Computed values

HfZr2NiAu2Al3 in Amm2 by DFT-r2SCAN (remark: metallic, and in good metals electrons carry most of the heat) => bulk over shear modulus 2.08, longitudinal sound speed 5.10 km/s, transverse sound speed 2.76 km/s, mean sound speed 3.08 km/s, Debye temperature 353 K, minimum lattice thermal conductivity 0.88 W/(m K)
trigonal FeO6RhSr in P312, #149 by r²SCAN+U => bulk over shear modulus 2.35, longitudinal sound speed 5.77 km/s, transverse sound speed 3.01 km/s, mean sound speed 3.37 km/s, Debye temperature 425 K, minimum lattice thermal conductivity 1.2 W/(m K)
monoclinic U2(C2O4)F6·2H2O in C2/c, #15 by r²SCAN+U => bulk over shear modulus 1.83, longitudinal sound speed 4.19 km/s, transverse sound speed 2.36 km/s, mean sound speed 2.62 km/s, Debye temperature 348 K, minimum lattice thermal conductivity 0.99 W/(m K)
tetragonal NiRuZr2 in P4/mmm, #123 by DFT-r2SCAN (remark: metallic, and in good metals electrons carry most of the heat) => bulk over shear modulus 2.54, longitudinal sound speed 5.42 km/s, transverse sound speed 2.75 km/s, mean sound speed 3.08 km/s, Debye temperature 358 K, minimum lattice thermal conductivity 0.92 W/(m K)
BaRu3Sn6 in Cmcm by DFT-r2SCAN (remark: metallic, and in good metals electrons carry most of the heat) => bulk over shear modulus 2.04, longitudinal sound speed 3.88 km/s, transverse sound speed 2.11 km/s, mean sound speed 2.36 km/s, Debye temperature 244 K, minimum lattice thermal conductivity 0.54 W/(m K)
monoclinic F4FeTl in C2/c, #15 by r²SCAN+U => bulk over shear modulus 2.07, longitudinal sound speed 3.15 km/s, transverse sound speed 1.71 km/s, mean sound speed 1.91 km/s, Debye temperature 230 K, minimum lattice thermal conductivity 0.60 W/(m K)
triclinic CdSn2F6·6H2O in P-1, #2 by r²SCAN+rVV10 => bulk over shear modulus 2.98, longitudinal sound speed 2.70 km/s, transverse sound speed 1.30 km/s, mean sound speed 1.46 km/s, Debye temperature 196 K, minimum lattice thermal conductivity 0.60 W/(m K)
orthorhombic magnesium orthogermanate in Fddd, #70 by DFT-r2SCAN => bulk over shear modulus 2.16, longitudinal sound speed 7.04 km/s, transverse sound speed 3.76 km/s, mean sound speed 4.20 km/s, Debye temperature 561 K, minimum lattice thermal conductivity 1.6 W/(m K); vs measured: Mg2GeO4 (Pnma): transverse speed of sound 4.22 km/s (polycrystal, 98.3% dense, 293 K, ultrasonic); Mg2GeO4 (olivine structure, Pnma): longitudinal speed of sound 7.31 km/s (polycrystal, bulk density 4.038 g/cm3)